| compound | symmetry | system | method | remark | highest optical phonon frequency at Γ [1/cm] | experiment |
|---|---|---|---|---|---|---|
| TiRh$_{2}$Sn | #139 | - | PBEsol | without LO-TO splitting | 253 | - |
| TiSnO4 | I41md | - | r2SCAN | without LO-TO splitting | 779 | - |
| Cd$_{3}$NCl$_{2}$I | #6 | - | r²SCAN+rVV10 | without LO-TO splitting | 536 | - |
| Ba2InO3F | P4/nmm | +1% biaxial strain in the (001) plane | r2SCAN | without LO-TO splitting | 567 | - |
| InGa$_{2}$MoO$_{6}$ | #15 | - | r²SCAN+U | without LO-TO splitting | 727 | - |
| LiAg$_{3}$Ir$_{2}$O$_{6}$ | #12 | - | r2SCAN | without LO-TO splitting | 618 | highest zone-centre phonon 701.3 cm⁻¹ (powder, Raman) |
| ZnGa$_{2}$SnN$_{4}$ | #82 | - | PBEsol | without LO-TO splitting | 652 | - |
| Ca$_{3}$MoO$_{6}$ | #148 | - | r2SCAN | without LO-TO splitting | 778 | - |
| AlNbO4 | P21212 | +1% biaxial strain in the (100) plane, other dimensions held | PBEsol | without LO-TO splitting | 804 | - |
| Ca$_{5}$P$_{8}$ | #12 | - | r2SCAN | without LO-TO splitting | 467 | - |
| ordered InP$_{0.8}$Sb$_{0.2}$ | #82 | - | PET-OMat-S (machine-learned potential) | without LO-TO splitting | 314 | - |
| trifluorophosphine | #40 | P = 0.5 GPa | HSE06+D3(BJ) | without LO-TO splitting | 867 | - |
| CaMo2O5 | Pmmn | on the lattice of CaV2O5 | PET-OMat-S (machine-learned potential) | without LO-TO splitting | 714 | - |
| Ag$_{3}$Sb | #59 | +2.25% isotropic strain within the (010) plane | vdW-DF-cx | without LO-TO splitting | 156 | - |
| NbZrInC | #164 | - | SevenNet-l3i5 (machine-learned potential) | without LO-TO splitting | 530 | - |
| ordered In$_{0.5}$Ga$_{0.5}$P$_{0.25}$Sb$_{0.75}$ | #156 | -0.8% uniaxial strain parallel to [0001] | r2SCAN | without LO-TO splitting | 315 | - |
| Ag2AuIn | P4/mmm | - | HISS | without LO-TO splitting | 147 | - |
| Ti$_{3}$Mo$_{2}$ | #166 | -1% isotropic strain within the (0001) plane | HISS | without LO-TO splitting | 273 | - |
| ordered Mg$_{0.5}$Cd$_{0.5}$SnP$_{2}$ | #82 | - | r2SCAN | without LO-TO splitting | 364 | - |
| LaTi$_{2}$NiPd | #107 | - | PBEsol | without LO-TO splitting | 260 | - |
| Al$_{5}$N$_{3}$P$_{2}$ | #160 | - | r2SCAN | without LO-TO splitting | 762 | - |
| tungsten triselenide | #204 | -2% isotropic strain within the (001) plane | MACE-MPA-0 (machine-learned potential) | without LO-TO splitting | 243 | - |
| SrNiAuCd | #160 | ε$_{biax}$ = +4.5% in the (11-20) plane, all other strains zero | SevenNet-l3i5 (machine-learned potential) | without LO-TO splitting | 158 | - |
| AgHgVO$_{4}$ | #5 | - | r2SCAN | has imaginary modes; without LO-TO splitting | 862 | - |
| WPt$_{8}$ | #139 | - | GFN1-xTB (tight binding) | without LO-TO splitting | 150 | - |
| TiNi$_{2}$Pd$_{2}$Cu$_{3}$ | #99 | - | PET-OMat-S (machine-learned potential) | without LO-TO splitting | 267 | - |
| Ba(NH$_{3}$)(BH$_{4}$)$_{2}$ | #62 | - | r2SCAN | without LO-TO splitting | 3573 | - |
| tungstic oxide | #60 | P = 6 GPa | PBEsol | without LO-TO splitting | 1068 | - |
| CaBi$_{2}$O$_{4}$ | #43 | - | MACE-MPA-0 (machine-learned potential) | without LO-TO splitting | 559 | - |
| CaMgZr$_{2}$O$_{6}$ | #31 | - | rigid-ion Morse (force field) | without LO-TO splitting | 904 | - |
| omeiite (OsAs$_{2}$) | #58 | - | r2SCAN | without LO-TO splitting | 322 | - |
| KAlO2 | Fd-3m | - | r2SCAN | has imaginary modes; without LO-TO splitting | 975 | - |